First-principles data

crystal	space group	method	result	measured
cochromite (CoCr2O4)	-	r2SCAN+U, quasi-harmonic to first order, at constant pressure, with the electrons' part, if any	heat capacity at constant pressure at 300 K by r2SCAN+U 127.4 J/(mol K)	heat capacity = 130.1 J/(mol K) (powder, 298.15 K, DSC)
Ni2Pd4P3	Amm2	r²SCAN	energy above hull 55 meV/atom; cohesive energy 4.44 eV/atom; states at Fermi level 0.54 per eV per atom; unenhanced Sommerfeld coefficient 11.43 mJ/(mol K²); density 8.87 g/cm³	-
Ca2Cu3Zn4	Fmmm	r²SCAN	energy above hull 72 meV/atom; cohesive energy 2.58 eV/atom; states at Fermi level 0.40 per eV per atom; unenhanced Sommerfeld coefficient 8.37 mJ/(mol K²); density 5.82 g/cm³	-
La8CoZn2	C2/m	r²SCAN	energy above hull 45 meV/atom; cohesive energy 3.67 eV/atom; states at Fermi level 0.90 per eV per atom; unenhanced Sommerfeld coefficient 23.2 mJ/(mol K²); density 6.50 g/cm³	-
Ag4CuI5	P-1	r2SCAN+rVV10, harmonic	top of the phonon spectrum by r2SCAN 145 cm⁻¹; vibrational entropy at 298 K by r2SCAN 536 J/(mol K); most imaginary phonon (negative, or 0 if there is none) by r2SCAN 0 cm⁻¹; root-mean-square displacement of Ag along one axis at 0 K by r2SCAN 0.0572 Å; mean frequency of Ag's vibrations by r2SCAN 71 cm⁻¹; mean force constant of Ag by r2SCAN 41 N/m	-
Pa6NpN12	R-3	r²SCAN	isochoric heat capacity (50 K) 66 J/(mol K); isochoric heat capacity (100 K) 165 J/(mol K); isochoric heat capacity (200 K) 306 J/(mol K); isochoric heat capacity (298 K) 376 J/(mol K); isochoric heat capacity (600 K) 445 J/(mol K); isochoric heat capacity (1000 K) 464 J/(mol K)	-
C14 HfFe2	-	r²SCAN	energy above hull 12 meV/atom; cohesive energy 5.47 eV/atom; states at Fermi level 0.52 per eV per atom; unenhanced Sommerfeld coefficient 3.69 mJ/(mol K²); density 11.06 g/cm³; formation energy with spin-orbit coupling -0.248 eV/atom	-
LiRhPdSi	F-43m	r²SCAN	energy above hull 3 meV/atom; cohesive energy 4.72 eV/atom; states at Fermi level 0.31 per eV per atom; unenhanced Sommerfeld coefficient 2.96 mJ/(mol K²); density 8.28 g/cm³	-